Simulation summary

Formula, Symmetry, Case, observed, Method, Cell volume per atom [A^3/atom]
TiMn2Fe4Ga6, No. 71, -, -, DFT (r2SCAN), 13.8
Mg2RhPt, No. 225, -, -, DFT (r2SCAN), 15.0
CsLuMgS3, Cmcm, -, -, HSE06+D3, 26.1
B1 zirconium(III) nitride, -, +2.4% biaxial strain in the (001) plane, unstrained ZrN (Fm-3m): volume 11.99 Å³/atom (diffraction), DFT (PBE), 12.6
Mg2Pd5ZnB2, No. 127, -, -, DFT (r2SCAN), 13.4
Pb7Hg3S10, No. 160, -, -, r2SCAN+rVV10, 26.5
zirconium molybdenum phosphate (Zr2MoO4(PO4)2), No. 60, -, -, DFT (r2SCAN), 15.8
elpasolite caesium silver bismuth chloride, -, at 2 GPa, "Cs2AgBiCl6 (Fm-3m) at ambient pressure: volume 31.43 Å³/atom (293 K, diffraction)", SevenNet-l3i5 (machine-learned potential), 30.7
IrOF, No. 31, -, -, DFT (r2SCAN), 11.5
fluorite-type PtSn2, -, -, volume 22.25 Å³/atom (diffraction), DFT (r2SCAN), 22.7
CdPb3F8, No. 221, -, -, DFT (PBE), 16.8
Al3P2As, No. 44, -1.5% uniaxial strain along [001], -, DFT (PBEsol), 21.1
lithium aluminum tetrafluoride (LiAlF4), No. 66, -, -, r2SCAN+rVV10, 11.8
cubic perovskite caesium cadmium fluoride, -, +1% biaxial strain in the (001) plane, -, DFT (PBEsol), 18.1
La3NS3, No. 62, -, -, DFT (r2SCAN), 24.3
RbKLa2Ti4O12, No. 38, -, -, DFT (r2SCAN), 12.1